Calculated properties

YAuOS (space group Cmme)
functional: MACE-MPA-0+D3(BJ) (machine-learned potential)
volume per atom: 17 Å^3/atom

orthorhombic Li2TiO3 (space group Fddd)
functional: r2SCAN+U
volume per atom: 9 Å^3/atom
experiment: Li2TiO3 (C2/c): volume = 8.86 Å³/atom (diffraction)

orthorhombic Hf3Mn2In (space group Cmmm)
functional: r2SCAN
remark: doubtful: a missing or small moment may come from starting with too little spin, or none
volume per atom: 18 Å^3/atom

HfAgGa (space group P-6m2)
functional: LDA
volume per atom: 17 Å^3/atom